r2SCAN+U predicts that WMoO3 [R3c] has a largest local moment of 1.64 μB and a volume magnetization μ_0M of 0.00 T.
r2SCAN predicts that ReFe2ZnO6 [R3] has a largest local moment of 3.71 μB, a volume magnetization μ_0M of 0.00 T and a min(E_non-FM) − E_FM of -27 meV per magnetic atom.
r2SCAN predicts that CrScB3 [Cmcm] has a largest local moment of 2.36 μB, a volume magnetization μ_0M of 0.00 T, an abs(P(E_F)) of 0.0 % and a min(E_non-FM) − E_FM of -141 meV per magnetic atom.
r2SCAN predicts that AuNi4Yb [F-43m] (remark: the magnetic order is undecided) has a largest local moment of 0.53 μB, a volume magnetization μ_0M of 0.32 T, an abs(P(E_F)) of 86 % and a min(E_non-FM) − E_FM of 3 meV per magnetic atom.
r2SCAN predicts that R-MnO2 has a largest local moment of 2.46 μB, a volume magnetization μ_0M of 0.00 T and a min(E_non-FM) − E_FM of -50 meV per magnetic atom. In the lab, MnO2 (rutile, P42/mnm) shows an ordered moment of 2.34 μB (for Mn, neutron scattering).
r2SCAN+U gives WMnNaBr6 [P312] a largest local moment of 4.60 μB, a volume magnetization μ_0M of 0.10 T and a min(E_non-FM) − E_FM of -7 meV per magnetic atom.
r2SCAN gives Fe2MnAs [Cmcm] a largest local moment of 3.83 μB and a min(E_non-FM) − E_FM of -38.4 meV per magnetic atom.
PBE+U predicts that Mn3O5 [P-1] has a largest local moment of 4.07 μB, a volume magnetization μ_0M of 1.41 T and a min(E_non-FM) − E_FM of 12 meV per magnetic atom.